Calculated properties

Q: What does r²SCAN give for Ca₂B₈O₁₅H₂ in P-1?
A: The bulk modulus B is 62 GPa.

Task: estimate the r²SCAN result for Pt₃Ni₃Co₂Fe in Imm2.
Answer: bulk modulus B 223 GPa

Task: estimate the SevenNet-l3i5 (machine-learned potential) result for Ag₄AuZr in P6/mmm.
Answer: bulk modulus B 90 GPa

Task: estimate the SevenNet-0 (machine-learned potential) result for Ni₃Pt₄VSi₄ in Pm.
Answer: bulk modulus B 188 GPa

Q: What does PET-MAD-S 1.6 (machine-learned potential) give for AlPt₂Y in R-3m?
A: The bulk modulus B is 116 GPa.

In the lab, CO2 (I, Pa-3) at ambient pressure shows a bulk modulus of 6.1 GPa.
Task: estimate the rVV10 result for carbon dioxide (CO₂) in P4₂/mnm (at 1.5 GPa).
Answer: bulk modulus B 20 GPa

Task: estimate the PBEsol result for CdMnS2 in Pmm2 (remark: not the ground state).
Answer: bulk modulus B 64 GPa

Q: What does PBE+D3 give for Bi₅Ti₃Cs in P6/mmm?
A: The bulk modulus B is 33 GPa.

Task: estimate the r²SCAN+rVV10 result for AuRbTe in P6₃/mmc.
Answer: bulk modulus B 34 GPa

Q: What does r²SCAN+U give for AgPdCrO4 in Imma?
A: The bulk modulus B is 164 GPa.

Q: What does HSE06 give for Ti₃HfCN₃ in Pm-3m?
A: The bulk modulus B is 294 GPa.

Task: estimate the r²SCAN+rVV10 result for ZnSr₂SbAs in Cmc2₁.
Answer: bulk modulus B 40 GPa

Q: What does r²SCAN+rVV10 give for Sn₂Na₂S₃ in Cm?
A: The bulk modulus B is 26 GPa.

Task: estimate the PBEsol result for W₂Na₃O₇ in Cmc2₁.
Answer: bulk modulus B 104 GPa

Q: What does PBEsol give for Hf2Fe2BeSiH2 in C2/m?
A: The bulk modulus B is 171 GPa.

Task: estimate the MACE-MPA-0 (machine-learned potential) result for Cr₂HfC₂ in R-3m.
Answer: bulk modulus B 202 GPa

Q: What does r²SCAN give for PdIr₂RuLa₆ in R3?
A: The bulk modulus B is 51 GPa.

In the lab, GeSe (Pnma) shows a bulk modulus of 37.9 GPa.
Q: What does r²SCAN+rVV10 give for rock salt germanium monoselenide?
A: The bulk modulus B is 65 GPa.

Q: What does GFN1-xTB (tight binding) give for ordered PbSe₀.₅S₀.₂₅Te₀.₂₅ in Cmmm?
A: The bulk modulus B is 102 GPa.

Task: estimate the r²SCAN result for SnGa₁₂Y₄ in Im-3m.
Answer: bulk modulus B 74 GPa

Task: estimate the PBEsol result for Pd₅TaSi in P4/mmm.
Answer: bulk modulus B 211 GPa

Q: What does r²SCAN give for In5Se in P4/mmm?
A: The bulk modulus B is 34 GPa.

Task: estimate the r²SCAN result for Ca2MgN2 in P21/c.
Answer: bulk modulus B 63 GPa

Q: What does r²SCAN+rVV10 give for C₂₂H₂₄N₄NiO₈ in P-1?
A: The bulk modulus B is 22 GPa.